Calculated properties

YbMn2Sb2 [P-3m1, trigonal] | MACE-MPA-0 (machine-learned potential) (remark: not the ground state; without LO-TO splitting) | highest Γ-point phonon frequency 153 cm^-1
FePd2Ni [P2/m] | PBEsol (remark: without LO-TO splitting) | highest Γ-point phonon frequency 272 cm^-1
BaBiPO6 [P312] | PBEsol (remark: without LO-TO splitting) | highest Γ-point phonon frequency 694 cm^-1
monteponite (CdO) | HSE06 (remark: without LO-TO splitting) | highest Γ-point phonon frequency 249 cm^-1; vs observed: highest zone-centre phonon 262 cm⁻¹ (rocksalt, infrared measurements)
Rb2ZnCl2Br2 [I4/mmm, tetragonal] | optPBE-vdW (remark: without LO-TO splitting) | highest Γ-point phonon frequency 189 cm^-1
MgWO4 [C2/m, monoclinic] | r2SCANh (remark: without LO-TO splitting) | highest Γ-point phonon frequency 990 cm^-1; vs observed: MgWO4 (P2/c): highest zone-centre phonon 917 cm⁻¹ (Raman spectroscopy)
Hg2GeSnBi4 [I-4, tetragonal] | r2SCAN (remark: without LO-TO splitting) | highest Γ-point phonon frequency 176 cm^-1
Sr2CuZn [R3m, rhombohedral], +3.6% uniaxial strain along [11-20] | AM05 (remark: doubtful; without LO-TO splitting) | highest Γ-point phonon frequency 201 cm^-1
Li3LaTe3 [R-3, rhombohedral] | r2SCAN+rVV10 (remark: without LO-TO splitting) | highest Γ-point phonon frequency 332 cm^-1
CsBaIrH6 [F-43m, cubic] | rev-vdW-DF2 (remark: without LO-TO splitting) | highest Γ-point phonon frequency 1939 cm^-1
HfPdAuAl [F-43m, cubic] | HISS (remark: without LO-TO splitting) | highest Γ-point phonon frequency 221 cm^-1
Mg4ZnTe5 [R3m, rhombohedral] | HSE06 (remark: without LO-TO splitting) | highest Γ-point phonon frequency 287 cm^-1
Zr3Co2Cu [Cmmm, orthorhombic] | EAM (force field) (remark: without LO-TO splitting) | highest Γ-point phonon frequency 249 cm^-1
LiAsF6 [R-3, rhombohedral] | r2SCAN (remark: without LO-TO splitting) | highest Γ-point phonon frequency 684 cm^-1; vs observed: highest zone-centre phonon 712 cm⁻¹ (powder, infrared absorption)
Zn2Al2S5 [P21, monoclinic] | r2SCAN (remark: without LO-TO splitting) | highest Γ-point phonon frequency 478 cm^-1
Cd2Zn3O5 [Cm] | HSE06 (remark: without LO-TO splitting) | highest Γ-point phonon frequency 551 cm^-1
AgPS2 [R-3, rhombohedral] | r2SCAN (remark: without LO-TO splitting) | highest Γ-point phonon frequency 484 cm^-1
AgTi4 [I4/mmm, tetragonal], +1.5% shear strain between [100] and [001] | EAM (force field) (remark: without LO-TO splitting) | highest Γ-point phonon frequency 271 cm^-1
VPd2Pt [P4/mmm, tetragonal], -2.4% biaxial strain in the (100) plane | PBEsol (remark: without LO-TO splitting) | highest Γ-point phonon frequency 237 cm^-1
Pb8S5SeTe2 [P2/m] | PET-MAD-S 1.6 (machine-learned potential) (remark: without LO-TO splitting) | highest Γ-point phonon frequency 230 cm^-1
KAgSO4 [I-4, tetragonal] | MACE-MPA-0 (machine-learned potential) (remark: without LO-TO splitting) | highest Γ-point phonon frequency 1007 cm^-1
PdSO4 [C2/c, monoclinic] | r2SCAN (remark: without LO-TO splitting) | highest Γ-point phonon frequency 1140 cm^-1
TaS2IBr [P-1, triclinic] | rVV10 (remark: without LO-TO splitting) | highest Γ-point phonon frequency 541 cm^-1
TaW4 [R-3m, rhombohedral], +2% biaxial strain in the (11-20) plane, other dimensions held | r2SCAN (remark: without LO-TO splitting) | highest Γ-point phonon frequency 192 cm^-1
MgIn2HfO6 [R3, rhombohedral] | HSE06 (remark: without LO-TO splitting) | highest Γ-point phonon frequency 674 cm^-1
PdBiSn [R3m] | PET-OMat-S (machine-learned potential) (remark: without LO-TO splitting) | highest Γ-point phonon frequency 133 cm^-1
ScCu5 [F-43m, cubic] | LDA (remark: without LO-TO splitting) | highest Γ-point phonon frequency 401 cm^-1
CaZnGa3 [I-4m2, tetragonal] | PBEsol (remark: without LO-TO splitting) | highest Γ-point phonon frequency 248 cm^-1
Sr2MgSe3 [P-3m1] | PBEsol (remark: without LO-TO splitting) | highest Γ-point phonon frequency 257 cm^-1
Ta4Rh4Ga2BiSb [I-4, tetragonal] | r2SCAN (remark: without LO-TO splitting) | highest Γ-point phonon frequency 240 cm^-1
BSH [P21/m, monoclinic], on the lattice of BSF | r2SCAN+D3(BJ) (remark: without LO-TO splitting) | highest Γ-point phonon frequency 2628 cm^-1
Ga8SbAs7 [F-43m] | r2SCAN (remark: without LO-TO splitting) | highest Γ-point phonon frequency 260 cm^-1